What is the electron affinity of As? It is 0.80 eV.

What is the electron affinity of Se? It is 2.02 eV.